Q: What does PET-OMat-S (machine-learned potential) give for YAlN<sub>2</sub> (yttrium aluminum nitride) (space group P3m1)?
A: The bulk modulus is 129 GPa.

Task: estimate the DFT (r2SCAN) result for KAlF<sub>4</sub> (potassium aluminum fluoride) (space group Cm).
Answer: net moment 0.00 μB per atom

Task: estimate the VASP (PBEsol with hybrid band edges) result for sodium-doped MgTe with a dopant concentration of 10^19.4 cm⁻³, grown at 300 °C with anion share 0.31 and a hydrogen partial pressure of 10^0 bar (remark: an upper limit).
Answer: log10 of the holes per cm³ 0.0000

Q: What does DFT (r2SCAN) give for spinel-type Li<sub>2</sub>MoO<sub>4</sub>?
A: The energy of formation is -2.31 eV per atom.
When Li2MoO4 (R-3) is measured, the formation enthalpy is -363.36 kcal/mol, or -2.251 eV/atom (298 K).

Q: What does r2SCAN+rVV10 give for RbCuSc2Se4 (space group Cmcm)?
A: The net moment is 0.00 μB per atom.

Q: What does PBEsol+SOC give for antifluorite Li2Te (space group Fm-3m)?
A: The hole mass (harmonic mean over directions) is 0.405 m_e.

Q: What does r2SCAN+rVV10 give for Cs2Cr3P3 (space group Amm2)?
A: The computed band gap is 0.00 eV.

Task: estimate the PET-OMat-S (machine-learned potential) result for Al1 Ga1 P1 Sb1 (space group Pmm2) (uniaxially strained by -3.6% along [010], zero transverse strain).
Answer: energy relative to the unstrained cell 12.77 meV/atom and uniaxial stress, positive in tension -4.543 GPa

Task: estimate the hybrid DFT (HSE06) result for As1 Ga2 H3 P2 Se1 Zn1 (space group Pm).
Answer: computed band gap 2.45 eV

Q: What does DFT (r2SCAN) give for B1 C1 Ta2 (space group Pmmn)?
A: The energy of formation is -0.78 eV per atom.

Task: estimate the PET-OMAD-S (machine-learned potential) result for NaCl-type SrS ([111] axis strained uniaxially by +1.2%).
Answer: volume 26.7 Å³ per atom
As measured, unstrained SrS (Fm-3m) has a volume of 27.14 Å³/atom (diffraction).

Task: estimate the DFT (r2SCAN) result for YCuGe (yttrium copper germanide) (space group P6<sub>3</sub>/mmc).
Answer: states at Fermi level 0.301 per eV per atom